Simulation summary

crystal & symmetry & system & functional & remark & result & lab value \\
\hline
RbScSnCl$_6$ & P312 & - & HSE06 & - & calculated least direct gap 4.22 eV; calculated band gap with spin-orbit coupling 4.15 eV; calculated least direct gap with spin-orbit coupling 4.15 eV & - \\
In$_2$SnTe$_4$ & P$\bar{4}$2m & - & r2SCAN+rVV10 & - & electrons per atom (filled shells, In 5s) 1.1; band centre from the valence band top (filled shells, In 5s) -6.78 eV; electrons per atom (filled shells, In 5p) 1.7; electrons per atom (filled shells, Sn 5s) 1.9; band centre from the valence band top (filled shells, Sn 5s) -6.32 eV; electrons per atom (filled shells, Sn 5p) 1.9 & - \\
tetragonal BaCu$_2$O$_2$(001)/orthorhombic SrHfO$_3$(010) & - & - & r2SCAN+rVV10 with HSE06 band edges & - & valence offset (film less substrate) 1.69 eV; conduction offset (film less substrate) -1.47 eV & - \\
Ba$_3$AsP & P2$_1$/c & - & r2SCAN+rVV10 & - & mean Bader charge (Ba) 1.26 e; mean Bader charge (As) -1.85 e; mean Bader charge (P) -1.92 e & - \\
CsOsF$_6$ & R$\bar{3}$ & +3% [1$\bar{1}$00] uniaxial strain & HSE06 & - & lowest optical phonon at the zone centre (negative if imaginary) 15.39 cm⁻¹ & - \\
Cs$_2$Be$_2$Br$_3$Cl$_3$ & P1 & - & r2SCAN & - & mean distance from Br to its nearest neighbour 2.161 Å & - \\
IrCu$_3$Zn & P2$_1$/m & - & r2SCAN & - & unscreened plasma energy of free electrons 4.53 eV; least unscreened plasma energy over polarisations 4.32 eV; lowest plasmon 13.66 eV; plasmonic quality −ε1/ε2 at 633 nm 0.22; sunlight absorbed by an opaque piece 36 %; daylight through a 10 nm film 22 % & - \\
Pb$_2$SeS & P4/mmm & (3+3) SL & LDA & - & shear modulus (Hill average) 34.68 GPa; Young's modulus (Hill average) 87.70 GPa; Poisson's ratio (Hill average) 0.265; longitudinal speed of sound in a polycrystal 3.576 km/s; transverse speed of sound in a polycrystal 2.024 km/s; elastic Debye temperature 226.9 K & - \\
Cs7Au5H2 & Immm & - & r2SCAN & - & unscreened plasma energy of free electrons 1.72 eV; least unscreened plasma energy over polarisations 1.03 eV; lowest plasmon 6.30 eV; sunlight absorbed by an opaque piece 77 %; daylight through a 10 nm film 89 %; width of hyperbolic range 0.00 eV & - \\
alpha-CaSiN$_2$ & - & - & SCAN & - & lattice constant a 5.110 Å; lattice constant b 10.175 Å; lattice constant c 14.764 Å & a = 5.123, b = 10.207, c = 14.823 Å (150 K, diffraction, on the paper's own axes) \\
TaS$_5$ & P2$_1$/m & - & r2SCAN+rVV10 & - & interband ε2 (0.5 eV) 2.8; interband ε2 (0.75 eV) 0.93; interband ε2 (1 eV) 0.48; interband ε2 (1.25 eV) 0.87; interband ε2 (1.5 eV) 3.9; interband ε2 (2 eV) 6.6 & - \\
BaAgZnGa$_2$ & I$\bar{4}$m2 & - & r2SCAN & - & volume 23 Å³/atom & - \\
NaTa$_3$O$_8$ & Ibam & $\mathrm{Na_{i}}$ center, defect formation energy minimized over growth conditions & r2SCAN with HSE06 band edges & - & formation energy with Fermi level at valence band top (charge +1) -1.41 eV; formation energy with Fermi level at valence band top (charge 0) 2.81 eV & - \\
TiRuCN & Pmm2 & - & MACE-MPA-0 (machine-learned potential) & - & volume 10 Å³/atom & - \\
BaAgTeF & P4/nmm & - & HSE06 & - & calculated least direct gap 2.52 eV; calculated band gap with spin-orbit coupling 2.27 eV; calculated least direct gap with spin-orbit coupling 2.27 eV & - \\
cubic Sc$_2$O$_3$ & Ia$\bar{3}$ & $\mathrm{N_{O}}$ center & HSE06 & further charges may be stable & zero phonon line (electron capture at charge 0) 3.50 eV; relaxation energy (electron capture at charge 0) 1.10 eV; mean phonon energy (electron capture at charge 0) 63 meV; lower bound on the Huang Rhys factor (electron capture at charge 0) 17.3; classical barrier to nonradiative capture (electron capture at charge 0) 1.32 eV; emission peak if radiative (electron capture at charge 0) 2.40 eV & - \\
KIF$_4$ & I4/mcm & - & r2SCAN & - & formation energy -2.0 eV/atom & - \\
Rb$_3$K$_3$NiBr$_8$ & R$\bar{3}$m & - & HSE06 & - & calculated least direct gap 4.13 eV & - \\
BaPdCuSi & R3m & - & PBEsol & - & elastic constant C13 30.64 GPa; elastic constant C33 105.6 GPa; elastic constant C44 12.22 GPa; Drude plasma energy (mean over directions) 5.059 eV; Drude plasma energy (in the basal plane) 6.050 eV; Drude plasma energy (along c) 1.890 eV & - \\
Ba$_3$Sr$_4$Sn$_4$ & Immm & 119Sn Mössbauer parameters & r2SCAN & - & mean isomer shift against CaSnO3 or SnO2 1.90 mm/s & - \\
kesterite Cu$_2$ZnSnSe$_4$ & I$\bar{4}$ & $\mathrm{Mg_{Cu}}$ center, 2c position, (x, y, z) = (0, 0.5, 0.25), growth chemical potentials minimizing the defect's E$_{form}$ & r2SCAN with HSE06 band edges & - & formation energy with Fermi level at valence band top (charge +1) -0.03 eV; formation energy with Fermi level at valence band top (charge 0) 0.75 eV & - \\
IrSi/β-Ga$_2$O$_3$(001) metal-semiconductor junction & - & - & r2SCAN with HSE06 band edges & this method failed its lab check & electron barrier 0.36 eV; hole barrier 3.82 eV & - \\
SrAu2S2 & I41/amd & - & r2SCAN+rVV10 & without LO-TO splitting & highest zone-center phonon frequency 369 cm-1 & - \\
PtAgZn2 & Pmmm & - & r2SCAN & - & states at Fermi level with spin-orbit coupling 0.28 per eV per atom & - \\